Computed values

Q: What does r2SCAN give for tetragonal PRhZr4 (space group P4/mcc, no. 124)?
A: The volumetric mass density is 7.17 g/cc, the formation energy with respect to competing phases is 83 meV/atom, the cohesion energy is 6.10 eV atom⁻¹ and the N(EF) is 0.74 per eV per atom.

Task: estimate the r²SCAN+D3(BJ) result for a sheet of BiSbSe2Te (space group R3m) (2 layers).
Answer: cleavage energy Ecl 0.33 J m-2

Q: What does PBE give for HoAu3 (space group I4/mmm)?
A: The E_form is -0.69 eV atom⁻¹.

In the lab, HfC (Fm-3m) shows a Poisson's ratio of 0.18 (cubic) and a Debye temperature of 552 K (NaCl type, from elastic constants).
Task: estimate the PET-OMAD-S (machine-learned potential) result for B1 hafnium(IV) carbide.
Answer: polycrystalline Poisson's ratio ν (Hill average) 0.215, longitudinal wave velocity of the polycrystalline aggregate 5.841 km/s, isotropic aggregate VS 3.520 km/s and elastic-constant Debye temperature TD 502.7 K

Q: What does HSE06 give for tetragonal AlAs2B (space group P-4m2, no. 115)?
A: The calculated minimum direct energy gap is 1.483 eV.

Task: estimate the r2SCAN result for hexagonal ReSb2Zr6 (space group P-62m, no. 189) (remark: the magnetic order is undecided).
Answer: site magnetic moment (max.) 0.10 μB, volume magnetization μ0M 0.04 T, abs(P(EF)) 26 % and energetic preference for ferromagnetism over the lowest-lying alternative ordering 2.6 meV per magnetic atom

Task: estimate the r²SCAN+rVV10 result for monoclinic AcAsSe (space group P21/m, no. 11).
Answer: E_form -1.80 eV atom⁻¹

Q: What does PBE give for Ta8GeTe (space group P4/nmm)?
A: The volumetric mass density is 14.17 g/cc, the formation energy with respect to competing phases is 76 meV/atom, the cohesion energy is 7.22 eV atom⁻¹ and the N(EF) is 0.85 per eV per atom.

When ZrO2 (phase not stated) is measured, the electronic permittivity is 4.84.
Q: What does PBEsol give for rutile-type zirconium(IV) oxide (space group P42/mnm, no. 136)?
A: The electronic dielectric constant is 5.15, the lowest zone-centre optical mode frequency is 113 cm^-1, the maximum zone-center phonon frequency with LO-TO splitting is 767 cm^-1, the largest principal value of Z*(Zr) is 6.51 e and the largest principal refractive index is 2.36.

Task: estimate the PBE result for Cs4TiSe4 (space group P42/nmc).
Answer: calculated smallest valence-to-conduction band separation at the same k-point 2.20 eV

Q: What does r²SCANh give for tetragonal LiNbS4Sr (space group I-4, no. 82)?
A: The E_form is -1.57 eV atom⁻¹.

Task: estimate the r²SCAN+U result for monoclinic Fe5NaO8 (space group C2/m, no. 12).
Answer: E_form -1.53 eV atom⁻¹

Q: What does r²SCAN+D3(BJ) give for hexagonal Ag2La (space group P6/mmm, no. 191)?
A: The density of states within about 0.4 eV of the Fermi energy is 0.747 states/eV per atom.

Task: estimate the PBE result for a neutral Pb vacancy defect (next to 4 C) in tetragonal C3GePb4 (space group P-4m2, no. 115) (cell size N_atoms = 32) (remark: doubtful).
Answer: density of states within about 0.4 eV of the Fermi energy 0.238 states/eV per atom

Q: What does r²SCAN+D4 give for triclinic (HCl)(C6HO2Cl3) (space group P1, no. 1)?
A: The volumetric mass density is 1.85 g/cc and the formation energy with respect to competing phases is 248 meV/atom.

Task: estimate the r2SCAN result for Zr5IrC3 (space group P4/mmm).
Answer: volumetric mass density 8.18 g/cc, formation energy with respect to competing phases 45 meV/atom, cohesion energy 7.38 eV atom⁻¹ and N(EF) 0.46 per eV per atom

Task: estimate the DD-RSH-CAM with spin-orbit coupling result for trigonal In2Mg3N4 (space group P-3m1, no. 164).
Answer: calculated difference between the lowest direct and fundamental band gaps (E_dir − Eg) in DD-RSH-CAM 0.00 eV

Task: estimate the PBEsol result for cubic ordered CuSe0.75S0.25 (space group P-43m, no. 215).
Answer: electron-phonon resistivity at 300 K along the direction of highest conductivity 26.85 μΩ-cm, ratio of the largest to the smallest principal resistivity 1.00, ρph(77 K) from Ziman's resistivity formula 5.27 μΩ-cm, phonon-limited TCR at 300 K 0.35 % per K, electron momentum relaxation time at 300 K (Drude model) 7.1 fs and ħω_p (PBEsol) 5.07 eV

In experiments on HfO2 (phase not stated), the band gap is 5.6 eV.
Task: estimate the GW (G0W0@PBE) result for cubic hafnium(IV) oxide (space group Fm-3m, no. 225).
Answer: calculated energy band gap 5.21 eV

Experimentally, ZnSe (F-43m) has a formation enthalpy of -163.2 kJ/mol (298 K).
Q: What does PBE give for hexagonal zinc monoselenide?
A: The E_form is -0.70 eV atom⁻¹.

Task: estimate the r²SCAN+rVV10 result for rhombohedral NiPtTe2 (space group R3m, no. 160).
Answer: transport spin polarisation Pt (negative for minority spin) 0.0 %, root mean square Fermi velocity 5.79 10⁵ m/s, smallest principal plasma frequency 3.53 eV, resistivity scaling figure of merit ρ0 × λ 12.6 10⁻¹⁶ Ω m², ρ × λ (best axis) 10.5 10⁻¹⁶ Ω m² and ρλ along the worst axis 21.1 10⁻¹⁶ Ω m²

Experimentally, unstrained SiO2 (P3221) has a highest zone-centre phonon of 1157 cm⁻¹ (1.5 K, infrared reflectivity fit).
Q: What does non-SCC DFTB (tight binding) give for α-quartz silicon(IV) oxide (space group P3121, no. 152) (ε_biax = +1.5% in the (0001) plane) (remark: without LO-TO splitting)?
A: The highest Γ-point phonon frequency is 1185 cm^-1.

Measurements on Co0.5Ni0.5Fe2O4 (cubic spinel, Fd-3m) find a saturation moment per atom of 0.3471 μB (nanostructure, 10 K, vibrating sample magnetometry).
Task: estimate the r²SCAN+U result for rhombohedral CoFe4NiO8 (space group R3m, no. 160).
Answer: magnetic moment 0.79 μB/atom

Q: What does HSEsol give for Rb2AgPdBr6 (space group I4/mmm)?
A: The volumetric mass density is 4.91 g/cc and the formation energy with respect to competing phases is 36 meV/atom.